{"formula": "Pnma YScO3(001) on F-43m ZnSe(110)", "xc": "r²SCAN+rVV10", "work of separation [J/m²]": 1.30, "shortest distance across [Å]": 1.95, "interface dipole [eV]": -0.794}
{"formula": "Al₃Ni₅", "sg": "Cmmm, no. 65", "xc": "DFT-r2SCAN", "remark": "without LO-TO splitting", "highest zone-center phonon frequency [cm-1]": 409}
{"formula": "Ba₃OSb₂", "sg": "Pbam, no. 55", "case": "interstitial H (Hᵢ), growth conditions giving the lowest defect formation energy", "xc": "r²SCAN+rVV10 with HSE06 band edges", "formation energy with Fermi level at valence band top (charge -1) [eV]": 1.51}
{"formula": "half-Heusler PdSbSc", "case": "ε_biax = +1% in the (001) plane", "xc": "HSE12", "calculated band gap [eV]": 0.49, "observed": "unstrained PdSbSc (F-43m): band gap = 0.23 eV"}